{"compound": "SrBa5", "space_group": "Cmmm", "method": "r2SCAN", "E_hull [meV atom⁻¹]": 5, "E_coh [eV atom⁻¹]": 2.01, "density of states at the Fermi level [per eV per atom]": 0.78, "bare electronic specific heat coefficient γ [mJ/(mol K²)]": 10.98, "mass density [g/cc]": 3.30}
{"compound": "Sn3Ag2Se8", "space_group": "C2/m", "method": "r2SCAN+rVV10", "E_hull [meV atom⁻¹]": 92, "E_coh [eV atom⁻¹]": 3.20, "density of states at the Fermi level [per eV per atom]": 0.30, "bare electronic specific heat coefficient γ [mJ/(mol K²)]": 9.2, "mass density [g/cc]": 6.00, "energy of formation including the spin-orbit interaction [eV atom⁻¹]": -0.245}
{"compound": "La3Pd4In7", "space_group": "C2/m", "method": "r2SCAN", "E_hull [meV atom⁻¹]": 9, "E_coh [eV atom⁻¹]": 3.97, "density of states at the Fermi level [per eV per atom]": 0.52, "bare electronic specific heat coefficient γ [mJ/(mol K²)]": 17.2, "mass density [g/cc]": 8.39}
{"compound": "ordered Hf0.5Ti0.5Ni", "space_group": "R-3m", "method": "r2SCAN", "E_hull [meV atom⁻¹]": 62, "E_coh [eV atom⁻¹]": 5.48, "density of states at the Fermi level [per eV per atom]": 0.52, "bare electronic specific heat coefficient γ [mJ/(mol K²)]": 2.46, "mass density [g/cc]": 9.52, "energy of formation including the spin-orbit interaction [eV atom⁻¹]": -0.392}
{"compound": "4Hc-TaSe2", "method": "r2SCAN+rVV10", "E_hull [meV atom⁻¹]": 0.0, "density of states at the Fermi level [per eV per atom]": 0.45, "bare electronic specific heat coefficient γ [mJ/(mol K²)]": 3.18, "mass density [g/cc]": 8.41, "energy of formation including the spin-orbit interaction [eV atom⁻¹]": -0.937, "measured": "TaSe2 (2H, P63/mmc): density 8.66 g/cm³; TaSe2 (P63/mmc): Sommerfeld coefficient 4.5 mJ/(mol K²) (with the Fermi surface partly gapped by charge-density waves, from the heat capacity)"}
{"compound": "Ag4TeS5", "space_group": "I4/m", "method": "r2SCAN", "E_hull [meV atom⁻¹]": 56, "E_coh [eV atom⁻¹]": 2.89, "density of states at the Fermi level [per eV per atom]": 0.41, "bare electronic specific heat coefficient γ [mJ/(mol K²)]": 9.7, "mass density [g/cc]": 6.14, "energy of formation including the spin-orbit interaction [eV atom⁻¹]": -0.035}
{"compound": "Ta2Nb3", "space_group": "C2/m", "method": "r2SCAN", "E_hull [meV atom⁻¹]": 0.0, "E_coh [eV atom⁻¹]": 7.05, "density of states at the Fermi level [per eV per atom]": 1.24, "bare electronic specific heat coefficient γ [mJ/(mol K²)]": 14.60, "mass density [g/cc]": 11.8, "energy of formation including the spin-orbit interaction [eV atom⁻¹]": -0.008, "measured": "Nb0.6Ta0.4 (alloy, Im-3m): Sommerfeld coefficient 6.7 mJ/(mol K²)"}
{"compound": "TaTi2ZrN4", "space_group": "P2/m", "method": "r2SCAN", "E_hull [meV atom⁻¹]": 110, "E_coh [eV atom⁻¹]": 6.96, "density of states at the Fermi level [per eV per atom]": 0.41, "bare electronic specific heat coefficient γ [mJ/(mol K²)]": 7.68, "mass density [g/cc]": 8.45, "energy of formation including the spin-orbit interaction [eV atom⁻¹]": -1.687}